First-principles data

compound  space group  system  method  remark  result  experiment
CoPdGe₄  R3̄m  -2% equibiaxial strain in (0001)  PET-OMat-S (machine-learned potential)  -  cell volume per atom 17 Å3/atom  -
Ba₂NiIrIn₄  Amm2  -  DFT-r2SCAN  -  Ba 5p orbital occupancy per atom 5.9; normalized first moment of the occupied Ba 5p projected density of states about EF -13.73 eV; Ni 3d orbital occupancy per atom 9.0; normalized first moment of the occupied Ni 3d projected density of states about EF -1.42 eV; Ir 5d orbital occupancy per atom 8.3; normalized first moment of the occupied Ir 5d projected density of states about EF -2.05 eV  -
Ca₂SnSe₃  P3̄m1  (101̄1) face, half a layer of Sn termination above Se  r2SCAN+rVV10  -  change in distance of the outermost Sn atoms from the slab midplane on relaxation -0.14 Å  -
tantalum phosphide  I4₁md  +0.8% [110] uniaxial strain  DFT-HSE06  -  calculated band gap 0.0 eV  unstrained TaP (I41md): band gap = 0 eV (metallic, no gap)
Sc₈As₄Se₃  C2/m  -  DFT-r2SCAN  -  elastic stiffness C11 188 GPa; elastic stiffness C12 28.5 GPa; elastic stiffness C13 30.3 GPa; elastic stiffness C22 183 GPa; elastic stiffness C23 32.3 GPa; elastic stiffness C33 182 GPa  -
NaLiHgBr₄  Imma  -  r2SCAN+rVV10  -  me* along a 0.27 m0; electron effective mass along the c axis 0.30 m0; electron effective mass along the b axis 0.32 m0  -
Ti₃Se₄  P6₃/m  -  DFT-r2SCAN  -  average net Bader charge per Ti atom 1.51 e; average net Bader charge per Se atom -1.13 e  -
CuS₂/Si (110) Schottky contact  -  -  r2SCAN with HSE06 band edges  this method failed its lab check  n-type Schottky barrier 0.65 eV; p-type Schottky barrier 0.47 eV  -
V₂Mo  C2/m  -  DFT-r2SCAN  -  K0 218 GPa  -
MgSc₂HfO₆  R3  -  DFT-r2SCAN  -  ion-clamped dielectric constant 4.07; ionic permittivity 12.5; refractive index n 2.02; optical birefringence 0.062; sub-gap reflectivity R 0.114; electronic polarisability 14.0 Å³ per formula unit  -
Cu/ZnO (101̄0) Schottky contact  -  -  DFT-r2SCAN  -  interfacial energy σ 1.59 J/m2  -
Zn₃Ga₂Cr₁₂S₂₄  I4̄m2  -  DFT-r2SCAN  -  elastic stiffness C11 152 GPa; elastic stiffness C12 45.4 GPa; elastic stiffness C13 62.4 GPa; elastic stiffness C33 130 GPa; elastic stiffness C44 49.8 GPa; elastic stiffness C66 34.6 GPa  -
rock-salt silver(I) chloride  Fm3̄m  uniaxial [111] strain of +1.6%, laterally clamped  DFT-r2SCAN  without LO-TO splitting  highest optical phonon frequency at Γ 111 cm-1  unstrained AgCl (Fm-3m): highest zone-centre phonon = 119 cm⁻¹ (25 K, far-infrared reflection)
Ti2Te  C2/m  -  DFT-r2SCAN  -  heat of formation -0.6 eV per atom  -
Zr₂RuCu  P4/mmm  -  DFT-r2SCAN  -  unscreened intraband plasma energy 5.08 eV; minimum Drude plasma frequency over polarization directions 4.84 eV; energy of the lowest plasmon mode 13.57 eV; plasmonic quality factor −ε1/ε2 at 633 nm 0.02; solar absorptance of an opaque sample 42 %; visible light transmittance of a 10 nm film 24 %  -
BaNiAl₄  Cmcm  -  DFT-r2SCAN  -  CIELAB lightness L* 82; a* (CIELAB colour) -1; b* coordinate in CIELAB colour space 2; CIELAB chroma C* 2  -
Ca₂Au₂In  P4/mbm  -  DFT-r2SCAN  -  heat of formation -0.8 eV per atom  -
MnCu₃Fe₆Al₆  C2  +0.5% equibiaxial strain in (010)  DFT-PBEsol  -  cell volume per atom 12 Å3/atom  -
Tl₃PuF₇  Cm  -  DFT-r2SCAN  -  E above hull 10 meV/atom; cohesive energy (E_coh) 4.25 eV per atom; ρ 7.40 g/cm3; energy of formation including the spin-orbit interaction -2.791 eV per atom  -
C₆H₅AgN₂O₂S  P2₁2₁2₁  -  r2SCAN+rVV10  -  dNN(C–H) 1.08 Å; dNN(C–O) 1.25 Å; dNN(C–N) 1.33 Å; dNN(C–S) 1.75 Å; dNN(Ag–N) 2.26 Å  -
Cd₅STe₄  R3m  +0.8% [11̄00] uniaxial strain  DFT-HSE06  without LO-TO splitting  highest optical phonon frequency at Γ 268 cm-1  -
NiSi (111) covered by Nb₃Pt (110), fit 2  -  -  r2SCAN+rVV10  -  ideal work of separation (W_sep) 4.71 J/m2; smallest cross-interface atomic separation 2.49 Å; work function of the film minus that of the substrate -0.397 eV  -
Mn₂Co₄AlSn  R3̄m  using the Mn₂Co₄AlGe cell parameters  DFT-r2SCAN  -  magnetization M 1.1 μ_B/atom  -
lanthanum hexaboride  Pm3̄m  -  r2SCAN, for the best-conducting or the mean polarisation  -  lowest plasmon energy ħω_p (highest-conductivity or averaged polarization) 1.76 eV  -